Computed values

Cu2ZnSnS3Se in P1, -1% uniaxial strain along [010] by PET-OMAD-S+D3(BJ) (machine-learned potential) (remark: without LO-TO splitting) => maximum zone-center phonon frequency (no LO-TO splitting) 342 cm^-1
orthorhombic K$_{3}$InP$_{2}$ in Ibam by r2SCAN+rVV10 (remark: without LO-TO splitting) => maximum zone-center phonon frequency (no LO-TO splitting) 275 cm^-1
SrCuMnGe2 in I-4m2 by HSEsol (remark: without LO-TO splitting) => maximum zone-center phonon frequency (no LO-TO splitting) 235 cm^-1
Ba2GeS3 in C2/c by SevenNet-l3i5 (machine-learned potential) (remark: without LO-TO splitting) => maximum zone-center phonon frequency (no LO-TO splitting) 266 cm^-1
rhombohedral ordered Sb$_{0.5}$As$_{2.5}$Ga$_{2}$ in R3m by DFT-PBEsol (remark: without LO-TO splitting) => maximum zone-center phonon frequency (no LO-TO splitting) 262 cm^-1
orthorhombic MgGe$_{2}$Te$_{3}$ in Immm by r2SCAN+rVV10 (remark: has imaginary modes; without LO-TO splitting) => maximum zone-center phonon frequency (no LO-TO splitting) 192 cm^-1
orthorhombic RbCaBr$_{3}$ in Pnma by r2SCAN+rVV10 (remark: without LO-TO splitting) => maximum zone-center phonon frequency (no LO-TO splitting) 221 cm^-1
wurtzite-derived Mg$_{2}$SbN$_{3}$ in Cmc2$_{1}$, -2.4% [001] uniaxial strain by DFT-PBEsol (remark: without LO-TO splitting) => maximum zone-center phonon frequency (no LO-TO splitting) 738 cm^-1
hexagonal Ti$_{2}$Se in P6$_{3}$/mmc, -3.6% (0001) biaxial strain by SevenNet-l3i5 (machine-learned potential) (remark: without LO-TO splitting) => maximum zone-center phonon frequency (no LO-TO splitting) 333 cm^-1
tetragonal MgAs$_{2}$O$_{6}$ in P$\bar{4}$2$_{1}$m by DFT-PBEsol (remark: without LO-TO splitting) => maximum zone-center phonon frequency (no LO-TO splitting) 885 cm^-1
Ba6Mg2In in Fmmm by DFT-PBEsol (remark: without LO-TO splitting) => maximum zone-center phonon frequency (no LO-TO splitting) 161 cm^-1
zincite (ZnO) by DFT-PBEsol (remark: without LO-TO splitting) => maximum zone-center phonon frequency (no LO-TO splitting) 531 cm^-1; vs measured: highest zone-centre phonon 551.7 cm⁻¹ (single crystal, 10 K, inelastic neutron scattering)
trigonal SrRu$_{2}$O$_{6}$ in P$\bar{3}$1m, +1.6% (10$\bar{1}$0) biaxial strain, out-of-plane dimension fixed by PET-MAD-S 1.6 (machine-learned potential) (remark: without LO-TO splitting) => maximum zone-center phonon frequency (no LO-TO splitting) 647 cm^-1; vs measured: unstrained SrRu2O6 (layered hexagonal, Ru honeycomb, P-31m): highest zone-centre phonon 632.5 cm⁻¹ (powder, 300 K, polarized Raman)
rhombohedral Y$_{6}$WO$_{12}$ in R$\bar{3}$, uniaxial [0001] strain of +2.4%, laterally clamped by DFT-PBEsol (remark: without LO-TO splitting) => maximum zone-center phonon frequency (no LO-TO splitting) 760 cm^-1
hexagonal RuNi$_{2}$Cu in P$\bar{6}$m2 by DFT-r2SCAN (remark: without LO-TO splitting) => maximum zone-center phonon frequency (no LO-TO splitting) 282 cm^-1
triclinic C$_{8}$H$_{16}$N$_{2}$O$_{8}$S$_{2}$ in P$\bar{1}$, under an applied pressure of 6 GPa by r2SCAN+D3(BJ) (remark: without LO-TO splitting) => maximum zone-center phonon frequency (no LO-TO splitting) 3398 cm^-1
rhombohedral Hf$_{2}$VMo$_{2}$ in R$\bar{3}$m, +1.2% [11$\bar{2}$0] uniaxial strain by DFT-PBEsol (remark: without LO-TO splitting) => maximum zone-center phonon frequency (no LO-TO splitting) 218 cm^-1
MgZnSSe in Pmm2, at 1 GPa by DFT-PBEsol (remark: without LO-TO splitting) => maximum zone-center phonon frequency (no LO-TO splitting) 353 cm^-1
Si in Ia-3, -1.5% uniaxial strain along [001] by DFT-PBEsol (remark: doubtful: differences from other cells or methods may come from unequal k-meshes, smearings or other settings; without LO-TO splitting) => maximum zone-center phonon frequency (no LO-TO splitting) 467 cm^-1; vs measured: unstrained Si (diamond, Fd-3m): highest zone-centre phonon 521 cm⁻¹ (Raman scattering)
cubic CuBC$_{4}$N$_{4}$ in P$\bar{4}$3m, uniaxial [001] strain of -4.5%, laterally clamped by MACE-MPA-0 (machine-learned potential) (remark: without LO-TO splitting) => maximum zone-center phonon frequency (no LO-TO splitting) 2328 cm^-1
tetragonal BeSnSb$_{2}$ in I$\bar{4}$2d by PET-OMAD-S (machine-learned potential) (remark: without LO-TO splitting) => maximum zone-center phonon frequency (no LO-TO splitting) 489 cm^-1
tetragonal Mg$_{4}$Bi$_{2}$O in I4/mmm by MACE-MPA-0 (machine-learned potential) (remark: without LO-TO splitting) => maximum zone-center phonon frequency (no LO-TO splitting) 384 cm^-1
tetragonal Zr$_{2}$N in I4$_{1}$/amd, +3% (001) biaxial strain by DFT-PBEsol (remark: without LO-TO splitting) => maximum zone-center phonon frequency (no LO-TO splitting) 562 cm^-1
rhombohedral In$_{3}$AlPAs$_{3}$ in R3m, +1.5% [1$\bar{1}$00] uniaxial strain by DFT-r2SCAN (remark: without LO-TO splitting) => maximum zone-center phonon frequency (no LO-TO splitting) 362 cm^-1
tetragonal BaPt$_{3}$B in P4mm by PET-OMat-S (machine-learned potential) (remark: without LO-TO splitting) => maximum zone-center phonon frequency (no LO-TO splitting) 471 cm^-1
cubic perovskite RbCoF$_{3}$ by PBE+D3 (remark: without LO-TO splitting) => maximum zone-center phonon frequency (no LO-TO splitting) 350 cm^-1; vs measured: highest zone-centre phonon 372.6 cm⁻¹ (infrared reflectivity fit)
hexagonal PuIr$_{3}$B$_{2}$ in P6/mmm, +2.4% (0001) biaxial strain by DFT (LDA) (remark: without LO-TO splitting) => maximum zone-center phonon frequency (no LO-TO splitting) 654 cm^-1
triclinic NaSe in P$\bar{1}$ by DFT-PBEsol (remark: without LO-TO splitting) => maximum zone-center phonon frequency (no LO-TO splitting) 207 cm^-1
cubic Mo$_{7}$Ge in Pm$\bar{3}$ by DFT-PBEsol (remark: without LO-TO splitting) => maximum zone-center phonon frequency (no LO-TO splitting) 259 cm^-1
Mg2Si2PSbAs2 in C2, -1.5% biaxial strain in the (001) plane by DFT-r2SCAN (remark: without LO-TO splitting) => maximum zone-center phonon frequency (no LO-TO splitting) 465 cm^-1
monoclinic ordered AlP$_{0.5}$Sb$_{0.5}$ in Cm by DFT-PBEsol (remark: without LO-TO splitting) => maximum zone-center phonon frequency (no LO-TO splitting) 417 cm^-1
AgBS2 in C2/c by r2SCAN+rVV10 (remark: has imaginary modes; without LO-TO splitting) => maximum zone-center phonon frequency (no LO-TO splitting) 796 cm^-1